Simulation summary

Crystal & Space group & System & Theory & Result & experimental value \\
\hline
LiFeO2 & R-3m & temperature: 300 & Boltzmann equation in PET-OMat, on a structure that the potential relaxed and DFT didn't & mean lattice thermal conductivity at 300 K by the Boltzmann equation in a learned potential 6.70 W/(m K); lattice thermal conductivity in its best direction at 300 K by the Boltzmann equation in a learned potential 8.23 W/(m K); lattice thermal conductivity in its worst direction at 300 K by the Boltzmann equation in a learned potential 3.63 W/(m K); ratio of the best direction's lattice thermal conductivity to the worst's at 300 K by the Boltzmann equation in a learned potential 2.27; mean lattice thermal conductivity with one isotope of each element at 300 K by the Boltzmann equation in a learned potential 6.74 W/(m K); mean width of the phonons, as a share of their frequency, at 300 K by the Boltzmann equation in a learned potential 4.97 % & - \\
Ni3Sn & P63/mmc & - & HSE & lowest optical phonon at the zone centre (negative if imaginary) 101.2 cm⁻¹ & - \\
Mo5Ru3Al2 & P4/mmm, #123 & - & r²SCAN & bulk modulus 250 GPa & - \\
C7H8O2Te & P-1, #2 & at 2 GPa & HISS+SOC & calculated smallest direct gap 2.792 eV & - \\
BaPd8P2 & C2/m, #12 & - & r²SCAN & permittivity at 633 nm (ε1) -1.1; permittivity at 633 nm (ε2) 20 & - \\
LaFe2AsN & Cmcm, #63 & - & r²SCAN & largest spin moment within a sphere 2.60 μB; best other order less best altermagnet -27 meV per magnetic atom & ordered moment 1.7 μB (for Fe, neutron powder diffraction at 300 K) \\
Cs4RbK3F8 & R-3m, #166 & - & r²SCAN & field gradient Vzz (Rb) 4.23 ×10²¹ V/m²; field gradient's asymmetry (Rb) 0.00; quadrupole coupling size (Rb) 13.7 MHz; highest NQR line (Rb) 6.83 MHz; field gradient Vzz (K) 1.36 ×10²¹ V/m²; field gradient's asymmetry (K) 0.32 & - \\
Mn2Fe3F13 & Cmmm, #65 & - & r2SCAN+U & largest atomic moment 4.08 μB; magnetisation 0.00 T; lead of parallel spins over the best other order -98 meV per magnetic atom & - \\
LuCu2O4 & I41/a, #88 & (110) facet, outermost layer O, subsurface 2 Cu & r²SCAN & work function 5.6 eV & - \\
LaNi2Al2 & P4/nmm & - & r²SCAN & width of hyperbolic range 0.00 eV; mean interband ε2 from 800 to 2500 nm 40 & - \\
CsCl-type TiRu & - & - & DFT-LDA & density of states within about 0.4 eV of the Fermi level 0.297 states/eV per atom & - \\
Sc3ZnO & P63/m & neutral O vacancy, 30-atom cell & r²SCAN & mean outward shift of the defect site's first shell of neighbours 0.021 Å; largest shift of a host atom 0.216 Å & - \\
RbTlTiO3 & Pnma, #62 & - & HSE & calculated band gap 3.8 eV & - \\
CsBa2PuO5 & Immm & - & HSE & calculated band gap 2.7 eV & - \\
AgAu5Al & P4/mmm, #123 & - & r²SCAN & mean interband ε2 from 800 to 2500 nm 38 & - \\
RbLi2BN2 & I4/mmm, #139 & - & r²SCAN & electron density of states mass 0.51 m_e; effective density of conduction states at 300 K 9.1e+18 per cm³; distance to the next conduction band 0.06 eV; hole mass 1.4 m_e; hole density of states mass 3.1 m_e; effective density of valence states at 300 K 1.4e+20 per cm³ & - \\
Pt3GeSi2 & P21/m, #11 & - & r²SCAN & nearest neighbours (Pt–Si) 2.42 Å; nearest neighbours (Pt–Ge) 2.51 Å & - \\
TiRhAu2 & P4/nmm, #129 & - & r²SCAN & nearest neighbours (Ti–Rh) 2.62 Å; nearest neighbours (Rh–Au) 2.78 Å; nearest neighbours (Au–Au) 2.85 Å & - \\
CsIn4I5 & I4/m, #87 & - & r²SCAN & mean electronic relative permittivity 5.311; long-wavelength refractive index (mean over directions) 2.304 & - \\
Ag2AlF5 & Immm, #71 & - & r²SCAN & mean phonon frequency (Ag) 89 cm-1; mean phonon frequency (Al) 449 cm-1; mean phonon frequency (F) 305 cm-1 & - \\
Ce2Cr2Si2C & C2/m, #12 & - & r²SCAN & resistivity times mean free path along worst axis 67.5 ×10⁻¹⁶ Ω m² & - \\
I4/mmm Th2N2Te(101) on Fm-3m Li2S(111) & - & - & r2SCAN+rVV10 & work of separation 1.06 J/m²; shortest distance across 1.91 Å; interface dipole -0.06 eV & - \\
disodium molybdate & Fd-3m, #227 & at a temperature of 300 K & r²SCAN & frequency below which heat is carried (50%) 70 cm-1; frequency below which heat is carried (90%) 277 cm-1 & - \\
YScCu2 & P4/mmm, #123 & - & r²SCAN & states at the Fermi level per eV per atom of its element (Y 4d) 0.73; states at the Fermi level per eV per atom of its element (Sc 3d) 0.81; states at the Fermi level per eV per atom of its element (Cu 3d) 0.090 & - \\